Simulation summary

We ran PET-OMat-S (machine-learned potential) on LaPt4ZnGa2 in R-3m, #166 and found that its cell volume per atom is 18.1 Å³ per atom.
We ran r²SCAN on a missing O atom in α-beryllium oxide and found that its (+2/+1) charge transition level above the VBM is 3.12 eV, its (+1/0) charge transition level above the VBM is 3.34 eV and its (0/-2) charge transition level above the VBM is 7.66 eV.
We ran SevenNet-l3i5 (machine-learned potential) on Pd4S (tetrapalladium sulfide) in P-421c, #114 and found that its lowest zone-center optical phonon frequency (negative if imaginary) is 48.61 cm-1.
We ran HSE06 on Ba5Sn2Te2 in Cmce, #64 and found that its theoretical energy band gap is 0.82 eV.
When CsCl-type YAu is calculated with r2SCAN+rVV10, the volumetric mass density is 10.45 g cm⁻³, the energy relative to the most stable decomposition products is 36 meV per atom, the atomization energy per atom is 4.98 eV atom⁻¹ and the N(E_F) is 0.50 per eV per atom.
We ran r2SCAN+rVV10 on RbBaTaS4 in Pnma and found that its cell volume per atom is 29.2 Å³ per atom.
We ran r²SCAN on Zn3AsCl3 in Pm, #6 and found that its cell volume per atom is 25.4 Å³ per atom.
We ran r²SCAN on LiSiB6 in Cmce, #64 and found that its net spin moment is 0.00 μB/atom.
When HfCoB4 in Pbam is calculated with r²SCAN, the bulk modulus K is 271 GPa.
When HfGe2Si3N8 in Pm is calculated with HSE06@PBE, the theoretical direct band gap is 3.996 eV.
We ran r²SCAN on Mg2ScTaO6 in R3, #146 and found that its highest polar LO phonon frequency is 799 cm-1.
When La2SiO5 in C2/c is calculated with r2SCAN with HSE06 band edges (remark: only lower bounds), the p-type doping limit above the VBM is 1.37 eV and the n-type Fermi-level limit below the conduction band edge is 0.82 eV.
We ran r²SCAN on Y9In3O2 in P-3m1, #164 (remark: metallic, and in good metals electrons carry most of the heat) and found that its bulk-to-shear modulus ratio is 1.69, its speed of longitudinal sound waves is 4.69 km s⁻¹, its S-wave velocity V_S is 2.70 km s⁻¹, its mean sound velocity v_m is 2.99 km s⁻¹, its Θ_D is 309 K and its minimum lattice thermal conductivity is 0.67 W m-1 K-1.
When LiY2AgTe4 in P2/m is calculated with HSE06, the theoretical energy band gap is 1.55 eV.
When Ba5Sb3F in I4/mcm, #140 is calculated with r2SCAN+rVV10 shifted to the HSE06 gap, the RI (long-wavelength limit) is 2.97, the high-frequency dielectric constant is 8.84, the index of refraction n for 589 nm light is 3.47, the double refraction at long wavelengths is 0.132, the birefringence at 589 nm is 0.239 and the photon energy at which the direct absorption coefficient reaches 1 μm⁻¹ is 1.31 eV.
We ran r²SCAN on La2RuIr3P4(112) in P-4m2, #115 (top layer Ir, then P) and found that its outward displacement of the outermost Ir atoms relative to the slab centre is -0.23 Å.
When a freestanding sheet of CuZnBi in Cmcm, #63 (2-layer stack) is calculated with r2SCAN+D3(BJ) (remark: doubtful: the k-mesh, or the interpolation on it, may be too coarse), the cleavage energy is 0.45 J m⁻².
When Ni2WO5 in P21/c, #14 is calculated with r2SCAN+U, the volumetric mass density is 7.53 g cm⁻³ and the energy relative to the most stable decomposition products is 84 meV per atom.
When chalcopyrite-type LiPN2 is calculated with r²SCAN, the electron effective mass in the ab plane is 0.50 m_0 and the electron m* (∥ c) is 0.37 m_0.
We ran r²SCAN on Th3P4-type zirconium(IV) nitride and found that its cell volume per atom is 11.1 Å³ per atom. In experiments on Zr3N4 (I-43d), the volume is 10.94 Å³/atom (diffraction).
When ScGeSe3 in Cmc21, #36 is calculated with r2SCAN+SOC (remark: The undoped crystal's own electrons and holes change the coefficient by 10 μV/K or more up to 10²¹ per cm³ at 300 K, up to 10²¹ at 600 K and up to 10²¹ at 900 K, and the second set's often at heavier doping and lower temperature too. Those values, of which some even have their sign reversed, hang on the overlap, and on giving electrons and holes the same relaxation time. r2SCAN can close a real gap. HSE06 gives these bands no gap), the intrinsic a-axis thermopower at 300 K is 2 μV/K, the intrinsic a-axis thermopower at 600 K is 3 μV/K, the intrinsic a-axis thermopower at 900 K is 4 μV/K, the Seebeck tensor component S_bb at 300 K without doping is 0 μV/K, the Seebeck tensor component S_bb at 600 K without doping is 14 μV/K and the Seebeck tensor component S_bb at 900 K without doping is 25 μV/K.
We ran r2SCAN+rVV10 with HSE06 band edges on antisite Zr on the Hf sublattice in ordered Hf0.75Zr0.25S2 in R-3m, #166 (in the growth environment that most promotes this defect) and found that its E_f(q = +2, E_F = E_VBM) is 0.99 eV and its E_f(q = 0, E_F = E_VBM) is 0.04 eV.
We ran r2SCAN+rVV10 with HSE06 band edges on a CeO2(110)/CaTiO3(100) junction, coincidence cell 2 and found that its valence band step from CaTiO3 to CeO2 is 0.130 eV and its conduction band step from CaTiO3 to CeO2 is -0.319 eV.
We ran r²SCAN on LaAgAs2 in Pbcm, #57 and found that its bulk modulus K is 73 GPa.
We ran HSE06 on ordered Sr4.5Ca0.5Si3 in I4/m, #87 and found that its theoretical energy band gap is 0.00 eV.
When SrAg4P2 in R-3m, #166 is calculated with r²SCAN, the solar absorptance at zero transmittance is 59 %, the light transmittance τ_v of a 10 nm layer is 25 %, the energy width ΔE of the hyperbolic window is 0.00 eV and the average interband ε₂ between 800 and 2500 nm is 4.8.
When ilmenite-type ZnGeO3 in R-3 is calculated with r2SCAN+rVV10, the net spin moment is 0.00 μB/atom.
When NbCrPt6 in P-6m2, #187 is calculated with HISS, the net spin moment is 0.47 μB/atom.
We ran r²SCAN on Zr2RhAl3 in R-3m, #166 and found that its D(E_F) is 0.72 per eV per atom.
When TlUF6 in Fm-3m, #225 is calculated with r2SCAN+U, the m(U) is 0.88 μ_B.
When Ba2CPNIBr in Cm (1 + 1 superlattice) is calculated with r²SCAN, the threshold energy for strong absorption (10 per micrometer) is 3.277 eV, the optical reflectance for 589 nm light is 13.42 %, the index of refraction n for 589 nm light is 2.156, the extinction coefficient at 589 nm is 0.000, the index of refraction n for 193 nm light is 1.994 and the extinction coefficient at 193 nm is 0.957.
We ran r2SCAN+rVV10 on BaPrCuS3 in Pnma, #62 and found that its volumetric mass density is 4.97 g cm⁻³.